crystal	space group	system	functional	result	observed
L12-ordered CuPt3	-	-	PBEsol	isotropically averaged linear thermal expansion coefficient (TEC) at 300 K 8.888 ×10⁻⁶ K⁻¹; heat-capacity-weighted average of the mode Grüneisen parameters at 300 K 2.422; isobaric heat capacity C_p at T = 300 K 100.00 J/(mol K); S(298.15 K) 150.44 J/(mol K)	-
rocksalt rubidium fluoride (RbF)	-	P = 2 GPa	PBEsol	isotropically averaged linear thermal expansion coefficient (TEC) at 300 K 23.84 ×10⁻⁶ K⁻¹; heat-capacity-weighted average of the mode Grüneisen parameters at 300 K 1.466; isobaric heat capacity C_p at T = 300 K 49.22 J/(mol K); S(298.15 K) 76.40 J/(mol K)	RbF (B1, Fm-3m) at ambient pressure: heat capacity 50.5 J/(mol K) (298.15 K); RbF (Fm-3m) at ambient pressure: linear thermal expansion coefficient 27.5 10⁻⁶/K (295 K), Grüneisen parameter 1.43; RbF (cubic, Fm-3m) at ambient pressure: standard entropy 75 J/(mol K) (298 K)
ZrNi2Sn	Fm-3m	-	PBEsol	lowest zone-center optical phonon frequency (negative if imaginary) 105.9 cm-1; isotropically averaged linear thermal expansion coefficient (TEC) at 300 K 13.79 ×10⁻⁶ K⁻¹; heat-capacity-weighted average of the mode Grüneisen parameters at 300 K 2.553; isobaric heat capacity C_p at T = 300 K 100.44 J/(mol K); S(298.15 K) 154.56 J/(mol K)	-
monoclinic gallium sesquisulfide (Ga2S3)	-	-	PBEsol	lowest zone-center optical phonon frequency (negative if imaginary) 67.97 cm-1; isotropically averaged linear thermal expansion coefficient (TEC) at 300 K 9.534 ×10⁻⁶ K⁻¹; heat-capacity-weighted average of the mode Grüneisen parameters at 300 K 0.567; isobaric heat capacity C_p at T = 300 K 111.70 J/(mol K); S(298.15 K) 143.85 J/(mol K)	heat capacity 24.999 cal/(mol K) (298 K), standard entropy 142.8 J/(mol K) (monoclinic ordered metal-deficient zinc blende, powder, 298 K, integration of measured heat capacity)